First-principles data

normal spinel Li2ZnCl4 by r2SCAN+rVV10 -> volume 19.2 Å³ per atom [lab value: volume = 19.77 Å³/atom (diffraction)]
Y2Fe6Co9Al2 [R-3m] by r2SCAN -> volume 13.3 Å³ per atom
KAgFe2Te4 [P2] by r2SCAN -> volume 34.4 Å³ per atom
CuGaF6 [R-3] by PBE -> volume 12.1 Å³ per atom
SnCl2F2 [Cmce] by rev-vdW-DF2 -> volume 23.0 Å³ per atom
Li7N2F [R3m] by r2SCAN -> volume 9.2 Å³ per atom
ordered Rb0.5Na0.5InTe2 [I422] by r2SCAN -> volume 34.9 Å³ per atom
ThBeSi [P63/mmc] by PBE -> volume 19.0 Å³ per atom
cristobalite-like BPO4, biaxial ε∥ = +3%, (100) plane by PET-OMAD-S+D3(BJ) (machine-learned potential) -> volume 11.0 Å³ per atom [lab value: unstrained BPO4 (I-4): volume = 10.38 Å³/atom (diffraction)]
Ba2LaCuInO7 [I4mm] by r2SCAN -> volume 14.5 Å³ per atom
Zn4Sb2O9 [P-3c1] by r2SCAN -> volume 10.9 Å³ per atom
Gd2PbGe2 [P4/mbm] by r2SCAN -> volume 24.5 Å³ per atom
ordered GaAs0.75P0.25 [P-43m] by GFN1-xTB (tight binding) -> volume 23.6 Å³ per atom
Ag2RuOsO6 [Imma] by r2SCAN -> volume 13.0 Å³ per atom
SrHF [F-43m] by r2SCAN+rVV10 -> volume 16.1 Å³ per atom
CaMn2Bi2 [P-3m1] by r2SCAN+rVV10 -> volume 27.7 Å³ per atom